{"compound": "Cu3InO6", "space_group": "Cmmm", "method": "r2SCAN", "molar heat capacity at constant volume at 50 K [J/(mol K)]": 22, "molar heat capacity at constant volume at 100 K [J/(mol K)]": 69, "molar heat capacity at constant volume at 200 K [J/(mol K)]": 147, "molar heat capacity at constant volume at 298 K [J/(mol K)]": 189, "molar heat capacity at constant volume at 600 K [J/(mol K)]": 231, "molar heat capacity at constant volume at 1000 K [J/(mol K)]": 243}
{"compound": "CuGa₂ with 3 of 7 Cu atoms replaced by Zn and 7 of 14 Ga atoms by Al", "method": "r2SCAN", "remark": "it fails the test of stability", "relative volume change upon formation from the pure elements [%]": 0.0671, "heat of formation [eV/atom]": -0.0294, "E(compound) − E(competing phases) [eV/atom]": 0.062}
{"compound": "ScNiPdIn", "space_group": "F-43m", "method": "r2SCAN", "energy above hull (E_hull) [meV/atom]": 33, "cohesive energy Ec [eV/atom]": 4.44, "N(EF) [per eV per atom]": 0.53, "unrenormalised electronic heat capacity coefficient [mJ/(mol K²)]": 5.04, "ρ [g/cm³]": 8.26}
{"compound": "V5Se2S2", "space_group": "C2/m", "method": "PBEsol+DMFT", "electronic specific-heat coefficient γ [mJ/(mol K²)]": 21.897}
{"compound": "orthorhombic Ba₂MgAg", "space_group": "Amm2", "method": "r2SCAN", "energy above hull (E_hull) [meV/atom]": 47, "cohesive energy Ec [eV/atom]": 2.29, "N(EF) [per eV per atom]": 0.77, "unrenormalised electronic heat capacity coefficient [mJ/(mol K²)]": 7.20, "ρ [g/cm³]": 4.14}
{"compound": "cubic TiNi₂Al", "space_group": "Fm3̄m", "method": "PBEsol+DMFT", "electronic specific-heat coefficient γ [mJ/(mol K²)]": 9.900, "experimental value": "Sommerfeld coefficient = 13.368 mJ/(mol K²) (Heusler)"}
{"compound": "tetragonal CrCuAl", "space_group": "P4/nmm", "method": "r2SCAN", "energy above hull (E_hull) [meV/atom]": 59, "cohesive energy Ec [eV/atom]": 3.80, "N(EF) [per eV per atom]": 0.49, "unrenormalised electronic heat capacity coefficient [mJ/(mol K²)]": 3.48, "ρ [g/cm³]": 6.18}
{"compound": "Cr3Te4", "space_group": "C2/m", "method": "r²SCAN+rVV10", "phonon entropy at 50 K [J/(mol K)]": 34.3, "phonon entropy at 100 K [J/(mol K)]": 100.8, "phonon entropy at 200 K [J/(mol K)]": 201.6, "phonon entropy at 298 K [J/(mol K)]": 266.7, "phonon entropy at 600 K [J/(mol K)]": 386.4, "phonon entropy at 1000 K [J/(mol K)]": 474.6, "experimental value": "Cr0.4286Te0.5714 (alloy, C2/m): standard entropy = 41.87 J/(mol K) (298.15 K, heat capacity measured from 5 to 350 K)"}
{"compound": "tetragonal La₂RhGa₄Ge₂", "space_group": "I4/mmm", "method": "PBEsol+DMFT", "electronic specific-heat coefficient γ [mJ/(mol K²)]": 7.308}
{"compound": "tetragonal CuGaGe₂P₄", "space_group": "P4̄2m", "method": "r²SCAN+rVV10, harmonic", "high-to-low edge ratio of the lowest-lying vibrational band gap at the r2SCAN level (1 if no gap opens)": 1.34, "zero-point energy (r2SCAN) [meV/atom]": 47.0, "r2SCAN vibrational entropy at 298 K [J/(mol K)]": 203.2}
{"compound": "trigonal Li₂ZrF₆", "method": "r2SCAN", "molar heat capacity at constant volume at 50 K [J/(mol K)]": 25.2, "molar heat capacity at constant volume at 100 K [J/(mol K)]": 81.0, "molar heat capacity at constant volume at 200 K [J/(mol K)]": 153.9, "molar heat capacity at constant volume at 298 K [J/(mol K)]": 185.4, "molar heat capacity at constant volume at 600 K [J/(mol K)]": 213.3, "molar heat capacity at constant volume at 1000 K [J/(mol K)]": 220.5}
{"compound": "tetragonal NiPd₆Ag", "space_group": "P4/mmm", "method": "r2SCAN", "cohesive energy Ec [eV/atom]": 4.01, "N(EF) [per eV per atom]": 1.03, "unrenormalised electronic heat capacity coefficient [mJ/(mol K²)]": 19.44, "ρ [g/cm³]": 11.33}
{"compound": "orthorhombic NiGe", "space_group": "Pnma", "system": "-1% biaxial strain in the (001) plane", "method": "PBEsol+DMFT", "electronic specific-heat coefficient γ [mJ/(mol K²)]": 1.572}
{"compound": "tetragonal Tl₄AgF₁₂", "space_group": "I4/mmm", "method": "r2SCAN", "energy above hull (E_hull) [meV/atom]": 62, "cohesive energy Ec [eV/atom]": 3.14, "N(EF) [per eV per atom]": 0.07, "unrenormalised electronic heat capacity coefficient [mJ/(mol K²)]": 2.9, "ρ [g/cm³]": 6.22, "E_form (SOC) [eV/atom]": -1.826}
{"compound": "tetragonal NdCo₂P₂", "space_group": "I4/mmm", "system": "(100) slab, 7.6 Å film", "method": "PBEsol+DMFT", "electronic specific-heat coefficient γ [mJ/(mol K²)]": 9.090}
{"compound": "monoclinic Pd₈Pt₂Sb", "space_group": "C2/m", "method": "r2SCAN", "energy above hull (E_hull) [meV/atom]": 7, "cohesive energy Ec [eV/atom]": 4.43, "N(EF) [per eV per atom]": 1.01, "unrenormalised electronic heat capacity coefficient [mJ/(mol K²)]": 26.1, "ρ [g/cm³]": 13.4, "E_form (SOC) [eV/atom]": -0.180}
{"compound": "TiVZn2", "space_group": "P4/mmm", "method": "r2SCAN", "energy above hull (E_hull) [meV/atom]": 60, "cohesive energy Ec [eV/atom]": 3.23, "N(EF) [per eV per atom]": 0.62, "unrenormalised electronic heat capacity coefficient [mJ/(mol K²)]": 5.88, "ρ [g/cm³]": 6.55}
{"compound": "orthorhombic Sc₄SeS₃", "space_group": "Cmmm", "method": "r2SCAN", "energy above hull (E_hull) [meV/atom]": 32, "cohesive energy Ec [eV/atom]": 5.48, "N(EF) [per eV per atom]": 0.46, "unrenormalised electronic heat capacity coefficient [mJ/(mol K²)]": 8.72, "ρ [g/cm³]": 4.01}
{"compound": "orthorhombic TaNb₂WP₄", "space_group": "Pmm2", "method": "PBEsol+DMFT", "electronic specific-heat coefficient γ [mJ/(mol K²)]": 9.096}
{"compound": "tetragonal ScRhPt₂", "space_group": "P4/mmm", "method": "PBEsol+DMFT", "electronic specific-heat coefficient γ [mJ/(mol K²)]": 8.160}
{"compound": "tetragonal V₄WFe", "space_group": "P4/mmm", "method": "r2SCAN", "energy above hull (E_hull) [meV/atom]": 5, "cohesive energy Ec [eV/atom]": 5.30, "N(EF) [per eV per atom]": 0.69, "unrenormalised electronic heat capacity coefficient [mJ/(mol K²)]": 9.84, "ρ [g/cm³]": 9.14, "E_form (SOC) [eV/atom]": -0.076}
{"compound": "Ce2Rh2Tl", "space_group": "P4/mbm", "method": "r2SCAN", "energy above hull (E_hull) [meV/atom]": 0.0, "cohesive energy Ec [eV/atom]": 4.91, "N(EF) [per eV per atom]": 1.24, "unrenormalised electronic heat capacity coefficient [mJ/(mol K²)]": 14.65, "ρ [g/cm³]": 10.54, "E_form (SOC) [eV/atom]": -0.751}
{"compound": "monoclinic Pt₁₁Al₅", "space_group": "P2/m", "method": "r2SCAN", "energy above hull (E_hull) [meV/atom]": 6, "cohesive energy Ec [eV/atom]": 5.88, "N(EF) [per eV per atom]": 0.35, "unrenormalised electronic heat capacity coefficient [mJ/(mol K²)]": 13.1, "ρ [g/cm³]": 16.17, "E_form (SOC) [eV/atom]": -0.826}
{"compound": "orthorhombic Sc₆Mg₅Sn", "space_group": "Cmmm", "method": "r2SCAN", "energy above hull (E_hull) [meV/atom]": 15, "cohesive energy Ec [eV/atom]": 3.18, "N(EF) [per eV per atom]": 0.73, "unrenormalised electronic heat capacity coefficient [mJ/(mol K²)]": 20.8, "ρ [g/cm³]": 3.09, "E_form (SOC) [eV/atom]": -0.182}
{"compound": "Co2Si(P2O7)2", "space_group": "C2/c", "method": "r²SCAN+U", "phonon entropy at 50 K [J/(mol K)]": 19, "phonon entropy at 100 K [J/(mol K)]": 78, "phonon entropy at 200 K [J/(mol K)]": 210, "phonon entropy at 298 K [J/(mol K)]": 326, "phonon entropy at 600 K [J/(mol K)]": 596, "phonon entropy at 1000 K [J/(mol K)]": 836}
{"compound": "CaCu5-type YFe₅", "method": "r2SCAN", "energy above hull (E_hull) [meV/atom]": 21, "cohesive energy Ec [eV/atom]": 4.57, "N(EF) [per eV per atom]": 0.81, "unrenormalised electronic heat capacity coefficient [mJ/(mol K²)]": 11.40, "ρ [g/cm³]": 6.80}
{"compound": "double perovskite Ba₂ScNbO₆", "method": "r2SCAN", "phonon entropy at 50 K [J/(mol K)]": 16, "phonon entropy at 100 K [J/(mol K)]": 62, "phonon entropy at 200 K [J/(mol K)]": 156, "phonon entropy at 298 K [J/(mol K)]": 231, "phonon entropy at 600 K [J/(mol K)]": 387, "phonon entropy at 1000 K [J/(mol K)]": 510}
{"compound": "Nb4V2Zn3C3", "space_group": "C2/c", "method": "r2SCAN", "energy above hull (E_hull) [meV/atom]": 74, "cohesive energy Ec [eV/atom]": 5.63, "N(EF) [per eV per atom]": 0.37, "unrenormalised electronic heat capacity coefficient [mJ/(mol K²)]": 10.6, "ρ [g/cm³]": 7.23}
{"compound": "orthorhombic Mn₂CoAl₂B₂", "space_group": "Cmmm", "method": "PBEsol+DMFT", "electronic specific-heat coefficient γ [mJ/(mol K²)]": 23.982}
{"compound": "tetragonal MgPt₆Ga", "space_group": "P4/mmm", "method": "r2SCAN", "energy above hull (E_hull) [meV/atom]": 9, "cohesive energy Ec [eV/atom]": 5.37, "N(EF) [per eV per atom]": 0.70, "unrenormalised electronic heat capacity coefficient [mJ/(mol K²)]": 13.12, "ρ [g/cm³]": 17.46, "E_form (SOC) [eV/atom]": -0.514}
{"compound": "hexagonal La₅B₃O₁₃", "space_group": "P6₃/m", "method": "r2SCAN", "energy above hull (E_hull) [meV/atom]": 108, "cohesive energy Ec [eV/atom]": 6.76, "N(EF) [per eV per atom]": 0.51, "unrenormalised electronic heat capacity coefficient [mJ/(mol K²)]": 25.4, "ρ [g/cm³]": 5.80}
{"compound": "triclinic Ba₂ZnB₆O₁₂", "space_group": "P1̄", "method": "r2SCAN", "molar heat capacity at constant volume at 50 K [J/(mol K)]": 74, "molar heat capacity at constant volume at 100 K [J/(mol K)]": 153, "molar heat capacity at constant volume at 200 K [J/(mol K)]": 248, "molar heat capacity at constant volume at 298 K [J/(mol K)]": 313, "molar heat capacity at constant volume at 600 K [J/(mol K)]": 428, "molar heat capacity at constant volume at 1000 K [J/(mol K)]": 481}